First-principles data

- BiNiPaO6 [P312]: r2SCAN+U magnetic moment 0.0 μB per atom
- Fe₁₃Pt₃ [Amm2]: r²SCAN volume 13 Å³/atom
- Co₇Cr [P6̄m2]: r²SCAN hyperbolic bandwidth 0.00 eV, average imaginary part of the interband relative permittivity (800–2500 nm) 56
- Ba₄GaZn [P4/mmm]: r2SCAN+rVV10 bare Drude plasma energy 2.89 eV, lowest bare plasma energy over all polarisations 1.35 eV, lowest plasmon energy 8.34 eV, −ε′/ε″ (633 nm) 0.39, opaque-surface solar absorptance α_sol 43 %, visible light transmittance of a 10 nm film 44 %
- Pt₄SiSr₄ [P4₂/n]: r²SCAN bare Drude plasma energy 2.61 eV, lowest bare plasma energy over all polarisations 2.52 eV, −ε′/ε″ (633 nm) 0.19, opaque-surface solar absorptance α_sol 46 %, visible light transmittance of a 10 nm film 38 %, hyperbolic bandwidth 0.00 eV
- Hf₃NbRh₂ [P4/mmm]: HSE theoretical electronic band gap 0.0 eV
- C5H6N4 [P-1]: r2SCAN+rVV10 electron effective mass 2.80 m₀
- MoNiP₂ [P6₃/mmc]: HSE06+SOC intrinsic carrier concentration at 300 K 1.5e+21 cm⁻³, intrinsic carrier concentration at 600 K 1.6e+21 cm⁻³, intrinsic carrier concentration at 900 K 1.7e+21 cm⁻³
- ordered In₀.₅Ga₀.₂₅Al₀.₂₅O [I4̄]: HSE theoretical minimum direct band gap 2.617 eV
- hexagonal perovskite Ba₅O₁₅Ta₄, neutral missing barium atom (v_Ba), 2d (1/3, 2/3, z) with z = 0.21, Ba-rich chemical potentials: r²SCAN E_form 9.8 eV
- PtTiZr [Amm2]: r²SCAN Zr 4d electron count per atom (filled states) 3.1, barycentre of the filled part of the Zr 4d band referenced to the Fermi energy -1.75 eV, Ti 3d electron count per atom (filled states) 2.9, barycentre of the filled part of the Ti 3d band referenced to the Fermi energy -1.53 eV, Pt 5d electron count per atom (filled states) 8.8, barycentre of the filled part of the Pt 5d band referenced to the Fermi energy -4.16 eV
- AsCaZr [P4/nmm]: r²SCAN bulk modulus 73 GPa
- cubic antiperovskite OSnSr₃: r²SCAN lattice parameter a 5.146 angstrom, crystallographic density Dx 4.844 g/cc, average distance from each atom to its closest neighbor 2.786 angstrom [experiment: a = 5.137 Å (300 K, synchrotron powder XRD), density 4.78 g/cm³ (perovskite type)]
- F₇IXe [I4/m]: r2SCAN+rVV10 shifted to the HSE06 gap direct optical absorption onset E_onset at 1 μm⁻¹ 5.16 eV, theoretical absorption onset relative to the band gap 0.28 eV, direct optical absorption onset E_onset at 10 μm⁻¹ 5.82 eV, direct optical absorption coefficient α at λ = 589 nm 0.00 per μm, η_max of an ideal 0.5 μm thick solar cell (direct transitions only) 0.0 %
- MoNb₅ [Cmmm], uniaxially strained by -3.6% along [010], zero transverse strain: MACE-MPA-0 (machine-learned potential) lowest optical-branch frequency at the BZ center (negative for an imaginary mode) 135.2 1/cm
- Fe₆GeV [P4/mmm]: r2SCAN+SOC orbital moment of V for c-axis magnetisation -0.023 μB, V orbital magnetic moment (spin quantization axis along a) -0.026 μB
- RuIn3 [P42/mnm]: r²SCAN theoretical electronic band gap 0.4 eV
- Ac₂O₆RhZn [P2₁/c]: r²SCAN heat of formation -2.5 eV/atom
- GaMg₆Sn₅ [P2/m]: r²SCAN imaginary dielectric function ε2 (interband only) at 3 eV 17, imaginary dielectric function ε2 (interband only) at 5 eV 2.3
- InMn4NiSe8 [F-43m]: PET-OMat-S (machine-learned potential) lowest optical-branch frequency at the BZ center (negative for an imaginary mode) 70.20 1/cm
- C₆MgTa₃Zr₂ [C2/m]: r²SCAN crystallographic density Dx 9.63 g/cc, energy relative to competing phases 52 meV atom⁻¹, cohesive energy 7.53 eV/atom, total DOS at the Fermi energy 0.16 per eV per atom
- amorphous O₆₆.₆₇Hf₁₆.₆₇Si₁₆.₆₇, chlorine at an interstitial site (Clᵢ): HSE (remark: this method missed its lab check; a learned potential made the glass) σ[ε_vert(+1→0) − E_VBM] over sites 0.24 eV, σ[ε_vert(0→-1) − E_VBM] over sites 0.63 eV
- AlBiSe [P2₁/m]: r2SCAN+rVV10 hull distance 52 meV atom⁻¹, cohesive energy 3.50 eV/atom, crystallographic density Dx 5.83 g/cc, energy of formation including the spin-orbit interaction -0.478 eV/atom
- Fm-3m Mg2Ge(111) on Pmn21 Ag3PSe4(010): r2SCAN+rVV10 with HSE06 band edges valence band offset of Mg₂Ge with respect to Ag₃PSe₄ 0.84 eV, conduction band offset of Mg₂Ge with respect to Ag₃PSe₄ -0.06 eV
- orthorhombic lanthanum indate, indium self-interstitial (Inᵢ), defect formation energy minimized over growth conditions: r2SCAN with HSE06 band edges (remark: further charges may be stable) defect formation energy ΔHD,q (q = +3, EF = EV) -3.03 eV, defect formation energy ΔHD,q (q = +1, EF = EV) 3.07 eV
- Ta₂Te [P4/nmm]: r2SCAN+rVV10 volume-normalised absorption cross-section of a small spherical particle in water over 400–700 nm 12 μm²/μm³, volume-normalised absorption cross-section of a small spherical particle in water over 700–1350 nm 4.6 μm²/μm³
- CuHfInS₄ [Imma], hafnium-site cobalt (Co_Hf): r2SCAN with HSE06 band edges number of unpaired electrons in the -1 charge state 0.00, number of unpaired electrons in the -2 charge state 3
- Pa₂RbS₅ [Immm]: r2SCAN+rVV10 volume 25 Å³/atom
- rock salt zirconium nitride [Fm3̄m]: anisotropic Eliashberg theory in r2SCAN Tc (anisotropic Eliashberg, r2SCAN) 14.3 K [experiment: superconducting temperature 9.8 K (B1 (NaCl), maximum reported, may be off-stoichiometric)]
- ordered Ti₀.₅Hf₀.₅CuGe₂ [P4mm]: HSE (remark: doubtful: it includes the strain energy of another functional's geometry) heat of formation -0.4 eV/atom
- Dy5V2O12 [P-1]: r2SCAN+U heat of formation -3.5 eV/atom
- CrS₆V₂ [P2/c]: r2SCAN+rVV10 hull distance 61 meV atom⁻¹, cohesive energy 4.51 eV/atom, crystallographic density Dx 3.50 g/cc